First-principles data

r2SCAN meta-GGA run on TiGe (space group Cmcm) finished: mean Bader basin volume (Ti) = 11.1 Å³, mean Bader basin volume (Ge) = 20.8 Å³
HSE06 hybrid DFT run on Ba6SeS3Br2 (space group C2/m) finished: computed band gap = 0.00 eV
r2SCAN+rVV10 run on RuAl(111) on SrCu2O2(100) finished: shortest distance across = 2.02 Å, interface dipole = 1.47 eV
r2SCAN+rVV10 run on Pn-3m Cu2O(110) on I-42m Cu2CdGeTe4(110) finished: shortest distance across = 1.90 Å
r2SCAN meta-GGA run on Cr2GeC MAX phase (space group P63/mmc) finished: volume = 11.9 Å³/atom
r2SCAN+rVV10 run on CsGdZnSe3 (space group Cmcm) finished: field gradient Vzz (Cs) = 5.11 ×10²¹ V/m², field gradient's asymmetry (Cs) = 0.51, quadrupole coupling size (Cs) = 0.424 MHz, highest NQR line (Cs) = 0.088 MHz, field gradient Vzz (Gd) = 5.75 ×10²¹ V/m², field gradient's asymmetry (Gd) = 0.27
HSE06 hybrid DFT run on PtSnSeS2 (space group C2/m) finished: computed smallest direct gap = 1.998 eV
HSE06 hybrid DFT run on Mg2PbS3 (space group P-3m1), (11-20) surface, 9.5 Å film finished: surface energy = 0.65 J/m2
DFT (PBEsol) run on CaCu4In (space group F-43m), -0.75% [001] uniaxial strain (remark: without LO-TO splitting) finished: top optical phonon = 262 cm-1
r2SCAN meta-GGA run on Hf3Mo3As2P (space group P-62m) finished: elastic constant (C11) = 350 GPa, elastic constant (C12) = 147 GPa, elastic constant (C13) = 121 GPa, elastic constant (C33) = 338 GPa, elastic constant (C44) = 133 GPa
r2SCAN+rVV10 run on pyrite-type tin(IV) oxide finished: computed band gap = 1.65 eV; vs experiment: SnO2 (phase not stated): band gap = 3.6 eV (bulk, approximate)
r2SCAN meta-GGA run on barium calcium tungsten oxide (space group C2/m) finished: computed band gap = 3.34 eV; vs experiment: Ba2CaWO6 (I4/m): optical gap = 3.6 eV (at room temperature, from the onset of optical absorption)
r2SCAN meta-GGA run on ordered MgS0.2Se0.2Te0.6 (space group R3m) (remark: without LO-TO splitting) finished: top optical phonon = 370 cm-1
r2SCAN+rVV10 run on Mg(XeF2)2(AsF6)2 (space group Pbam) finished: electron mass (along a) = 2.9 m_e, electron mass (along b) = 6.2 m_e, electron mass (along c) = 11 m_e
TASK run on germanium-III finished: computed band gap = 1.04 eV
r2SCAN meta-GGA run on BaH2Te2O8 (space group P21/c) finished: distance to the next valence band = 0.00 eV